| formula | symmetry | case | experimental value | method | remark | result |
|---|---|---|---|---|---|---|
| Ba3O9SnTa2 | P-3m1 | recoil-free γ-ray resonance absorption by tin-119 | - | DFT-r2SCAN | - | tin isomer shift referenced to SnO2 or CaSnO3 4.29 mm/s; electric quadrupole splitting at the tin nucleus 0.24 mm/s; Vzz at the Sn nucleus -2.87 ×10²¹ V/m²; asymmetry parameter η of the Sn EFG tensor 0.00 |
| Mg2O3Te2Zn3 | P1 | - | - | DFT-HSE06 | - | theoretical band-gap energy 1.46 eV |
| Ni5Th3 | P-62m | - | - | DFT-r2SCAN | - | Th 6d partial density of states at the Fermi level per eV per Th atom 0.59; Th 5f partial density of states at the Fermi level per eV per Th atom 0.19; Ni 3d partial density of states at the Fermi level per eV per Ni atom 0.28 |
| C2H10F10N2Np2 | C2/c | - | - | r²SCAN+rVV10 | - | Vzz at the N nucleus 2.46 ×10²¹ V/m²; asymmetry parameter η of the N EFG tensor 0.24; N quadrupolar coupling constant CQ (absolute value) 1.22 MHz; maximum nitrogen nuclear quadrupole resonance (NQR) frequency 0.986 MHz; Vzz at the C nucleus 3.62 ×10²¹ V/m²; asymmetry parameter η of the C EFG tensor 0.37 |
| FeH6N2O4P | P2_1/c | - | - | r²SCAN+U | - | occupation n_3d per Fe atom 5.6; normalized first moment of the occupied Fe 3d projected density of states about the VBM -5.57 eV; occupation n_3p per P atom 1.0; normalized first moment of the occupied P 3p projected density of states about the VBM -4.96 eV; occupation n_2p per O atom 5.1; normalized first moment of the occupied O 2p projected density of states about the VBM -2.76 eV |
| Ge4Ni3Pd | Pm | - | - | DFT-r2SCAN | - | C44 71.8 GPa; C55 105 GPa; C66 100 GPa; C15 -1.2 GPa; C25 -2.8 GPa; C35 2.0 GPa |
| film of hexagonal ruthenium(10-10) on monoclinic AlGa3N4(010) [wurtzite (11-20)] | - | - | - | r²SCAN+rVV10 | this method failed a lab check: work of separation | interface separation energy 2.49 J m⁻² |
| CSnTiZr | P-3m1 | - | - | DFT-r2SCAN | - | Vzz at the Zr nucleus 3.22 ×10²¹ V/m²; asymmetry parameter η of the Zr EFG tensor 0.00; Zr quadrupolar coupling constant CQ (absolute value) 13.7 MHz; maximum zirconium nuclear quadrupole resonance (NQR) frequency 4.11 MHz; Vzz at the Ti nucleus 1.82 ×10²¹ V/m²; asymmetry parameter η of the Ti EFG tensor 0.00 |
| HfO9Si3Sr | P-6c2 | substitutional La on the Sr site (La(Sr)), in the growth that favours it most | - | r²SCAN with HSE06 band edges | - | charge-state +1 formation energy (EF at the VB maximum) -3.60 eV; charge-state -1 formation energy (EF at the VB maximum) 8.70 eV |
| AgC2K2O6 | C2/m | - | - | DFT-r2SCAN | - | C46 -0.4 GPa |
| BaO4S | Pnma | small hole polaron | - | DFT-r2SCAN | - | polaron binding energy 1.06 eV; level energy relative to the VBM (E − E_VBM) 2.58 eV; lattice deformation energy 1.52 eV |
| B | Pnnm | at 300 K | - | DFT-r2SCAN | - | intragrain lattice thermal conductivity along a for a grain size of 100 nm 19 W/m-K; intragrain lattice thermal conductivity along b for a grain size of 100 nm 15 W/m-K; phonon thermal conductivity in the c direction inside one 100 nm grain 12 W/m-K |
| CaO4V2 | P2_1/m | - | CaO4V2 (antiferromagnetic low-temperature phase, P21/c): ordered moment = 1.06 μB (for V, neutron powder diffraction) | DFT-HSE06 | - | largest unsigned sphere-projected magnetic moment among vanadium sites 1.49 Bohr magnetons |
| PrZn2 | Imma | - | - | DFT-r2SCAN | - | Vzz at the Zn nucleus 2.48 ×10²¹ V/m²; asymmetry parameter η of the Zn EFG tensor 0.28; Zn quadrupolar coupling constant CQ (absolute value) 7.31 MHz; maximum zinc nuclear quadrupole resonance (NQR) frequency 2.16 MHz |
| Co2Nb8PdSb4 | I-42m | - | - | DFT-r2SCAN | - | magnitude of the spin contribution to the cobalt magnetic moment in the presence of SOC 1.14 Bohr magnetons |
| InAl3(BO3)4 | R32 | - | - | DFT-r2SCAN | without LO-TO splitting | highest phonon wavenumber at q = 0 (without LO–TO splitting) 1354 cm-1 |
| Li3MnO4 | Pnma | - | - | r²SCAN+U | - | density 2.75 g/cm^3; ΔE vs. competing phases 67 meV atom⁻¹ |
| B4CuLi6O10 | P-1 | - | - | DFT-r2SCAN | - | conduction-band effective mass at 7° from [1−1−1] 18 m_e; conduction-band effective mass at 17° from [1−11] 22 m_e |
| Cr3Si-type Nb3Si | - | - | Debye temperature = 310 K (A15) | DFT-r2SCAN | - | highest lattice vibrational frequency 285 cm-1; ⟨ωph⟩ 175 cm-1; ΘD from the first moment of the phonon DOS 335 K; maximum phonon gap 37 cm-1; vibrational energy at 0 K 32.5 meV atom⁻¹; constant-volume specific heat capacity at 298 K 0.305 J g⁻¹ K⁻¹ |
| BiCrMg2O6 | Cmcm | - | - | r²SCAN+U | - | shear modulus 34.6 GPa; elastic modulus (E) 91.6 GPa; Poisson's ratio 0.32; density 5.10 g/cm^3; bulk modulus B 83.9 GPa; universal elastic anisotropy index 1.8 |
| BrI | Cmcm | started as Cmc21 | BrI (Cmc21): density = 4.414 g/cm³ | rev-vdW-DF2 | - | density 4.667 g/cm^3; mean nearest-neighbour distance 2.776 Å; unit-cell parameter c 8.759 Å; minimum nearest-neighbour distance for I 2.776 Å |
| Sc5Ge3 | P63/mcm | Ru substituting for Ge, 1 in 12 | - | DFT-HSE06 | - | density of states within about 0.4 eV of the Fermi energy 0.383 states/eV per atom |
| KBaHg4 | Imm2 | - | - | DFT-r2SCAN | - | volume-normalised absorption cross-section of a small spherical particle in water over 400–700 nm 21 μm²/μm³; volume-normalised absorption cross-section of a small spherical particle in water over 700–1350 nm 10 μm²/μm³ |
| melt-quenched amorphous TeO2 | - | substitutional F on the O site (F(O)) | - | DFT-HSE06 | this method failed its lab check; a learned potential made the glass | σ of ε(+1/0) − E_VBM over sites 0.33 eV |